Within r²SCAN, Al2 Au2 Ba1 Mg1 [P$\bar{3}$m1] is found to have a formation energy from the elements of -0.63 eV/atom. Within r2SCAN+D3, B1 Li2 Pt3 [P4$_{3}$32] is found to have a formation energy from the elements of -0.61 eV/atom. Within PBEsol, NaCl-type tin arsenide is found to have a Hill-averaged Poisson ratio of 0.282, a longitudinal sound speed in the polycrystalline material of 4.253 km/s, a polycrystalline transverse sound velocity of 2.345 km/s and a Debye temperature (elastic) of 272.1 K. In experiments on it, the Debye temperature is 204 K (single crystal, calorimetric, T^3 term of low-temperature specific heat). Within HSE06, Ba3 Mn2 S6 [I4/mmm] (FM state) is found to have a net magnetic moment μ of 0.75 μB/atom. Within HSE06+SOC, Al0.4375Ga0.5625Sb/Al0.0625Ga0.9375Sb on InAs(001) is found to have an electron barrier from Al$_{0.4375}$Ga$_{0.5625}$Sb into Al$_{0.0625}$Ga$_{0.9375}$Sb of -0.299 eV, a hole barrier from Al$_{0.4375}$Ga$_{0.5625}$Sb into Al$_{0.0625}$Ga$_{0.9375}$Sb of -0.163 eV, a calculated energy gap of Al$_{0.4375}$Ga$_{0.5625}$Sb of 1.113 eV and a calculated energy gap of Al$_{0.0625}$Ga$_{0.9375}$Sb of 0.652 eV. monoclinic germanium arsenide [C2/m] was studied in r2SCAN+SOC, where its valence-band spin splitting Δ$_{v}$ equals 0.00 meV, its k-linear spin-splitting coefficient of the valence band equals 0.00 eV Å, its spin-splitting energy ΔE (CB) equals 0.00 meV and its spin-splitting coefficient α for conduction electrons equals 0.00 eV Å. Hf6FeSn2 [P-62m] was studied in r²SCAN, where its principal component of the electric field gradient at the iron site equals 7.73 ×10²¹ V/m², its Fe-site field-gradient asymmetry parameter equals 0.00, its principal component of the electric field gradient at the tin site equals 16.1 ×10²¹ V/m² and its Sn-site field-gradient asymmetry parameter equals 0.00. C1 Co2 Pr2 Si1 [Immm] was studied in r²SCAN, where its mean atoms-in-molecules (AIM) charge on Pr equals 1.49 e, its mean atoms-in-molecules (AIM) charge on Co equals -0.50 e, its mean atoms-in-molecules (AIM) charge on Si equals -0.52 e and its mean atoms-in-molecules (AIM) charge on C equals -1.45 e. Ag1 Ba1 Rh1 Sn2 [I$\bar{4}$m2] was studied in r²SCAN, where its spectral position of the reflectivity minimum equals 600 nm and its reflectivity at the dip wavelength equals 36 %. Within HSE06, Li4 O6 Pb1 Sn1 [C2] is found to have a calculated minimum vertical gap between the valence and conduction bands of 3.84 eV, a calculated energy gap including spin-orbit interaction of 3.67 eV and a calculated direct band gap with SOC of 3.85 eV. Co1 La1 O6 Se1 [P312] (600 K) was studied in r2SCAN+U, where its Λ$_{median}$ of heat-carrying phonons equals 8.4 nm, its median v$_{g}$ (heat carriers) equals 3.0 km/s and its κ-weighted median phonon relaxation time equals 3.5 ps. Within r²SCAN, Ba6RhPtAu2 [R3] is found to have a formation energy from the elements of -0.56 eV/atom. Within PET-OMat-S+D3(BJ) (machine-learned potential), Ca1 I6 Sr2 [C2/m] is found to have a lowest zone-center optical phonon frequency (negative if imaginary) of 19.12 cm⁻¹. Within r2SCAN+U, MnPtF6 [R-3] (at 300 K) is found to have a phonon frequency below which 50% of the heat is carried of 51 cm⁻¹ and a phonon frequency below which 90% of the heat is carried of 126 cm⁻¹. Ga1 Hf3 N2 [P6$_{3}$/mmc] was studied in r2SCAN+rVV10, where its formation energy from the elements equals -1.49 eV/atom. non-crystalline B$_{70}$H$_{30}$ (mass density 2.133 g cm⁻³) was studied in r2SCAN+rVV10 (remark: a learned potential made the glass; the glass is under strong stress; the alloy has partly unmixed), where its harmonic lattice specific heat C$_{V}$ at 100 K equals 0.156 J/(g K), its harmonic lattice specific heat C$_{V}$ at 150 K equals 0.371 J/(g K), its harmonic lattice specific heat C$_{V}$ at 200 K equals 0.641 J/(g K), its harmonic lattice specific heat C$_{V}$ at 250 K equals 0.927 J/(g K), its harmonic lattice specific heat C$_{V}$ at room temperature equals 1.20 J/(g K) and its harmonic lattice specific heat C$_{V}$ at 400 K equals 1.64 J/(g K). N$_\text{O}$ in delafossite LaCuO$_{2}$ [R$\bar{3}$m] was studied in HSE06, where its donor level (+/0) above E$_{v}$ equals 0.59 eV, its donor ionization energy (+/0) equals 3.28 eV, its acceptor ionization energy (0/−) equals 1.52 eV and its acceptor level (0/−) below E$_{c}$ equals 2.34 eV. Within TASK, Cd1 Pb4 S1 Te4 [R3m] is found to have a directional harmonic mean hole mass ⟨1/m$_{h}$*⟩⁻¹ of 0.247 mₑ. Al2 Ga1 Te3 [C2/m] was studied in a fit to the RPA's screening (on r2SCAN's bands), where its screening wave vector equals 1.13 Å⁻¹. Within r2SCAN+rVV10, the (10$\bar{1}$1) Bi2 Ca1 Mg2 surface [P$\bar{3}$m1] (Mg termination above Bi) is found to have an out-of-plane displacement of outer magnesium atoms (positive away from the slab centre) of -0.36 Å. Au1 Ba1 La1 Se1 Te2 [Cmcm] was studied in r2SCAN+rVV10, where its mean atomic volume equals 31.4 Å³/atom. Within r²SCAN, Cr2 Ge1 Mo1 [Ama2] is found to have a modulus of rigidity of 110 GPa, an elastic modulus (E) of 262 GPa, a Poisson's ratio of 0.19, a crystallographic density D$_{x}$ of 8.35 g/cc, a B of 141 GPa and an elastic anisotropy index Aᵁ of 0.08. Within r²SCAN, Co3 Si8 [Pm$\bar{3}$m] is found to have an inverse absorption coefficient α⁻¹ at 30.4 nm from time-dependent density functional theory of 50.5 nm, an inverse absorption coefficient α⁻¹ at 58.4 nm from time-dependent density functional theory of 20.4 nm, a R(30.4 nm) from TDDFT of 0.39 % and a R(58.4 nm) from TDDFT of 16.0 %. Within r2SCAN+SOC, Ag2 Ba1 S4 Sn1 [I222] (remark: The undoped crystal's own electrons and holes change the coefficient by 10 μV/K or more up to 10¹⁸ per cm³ at 900 K, and the second set's often at heavier doping and lower temperature too. Those values hang on the gap, and on giving electrons and holes the same relaxation time. r2SCAN usually makes a gap too narrow. HSE06 gives these bands a gap of 1.38 eV) is found to have a 600 K thermoelectric power (TEP) without doping of -140 μV/K and a 900 K thermoelectric power (TEP) without doping of -81 μV/K.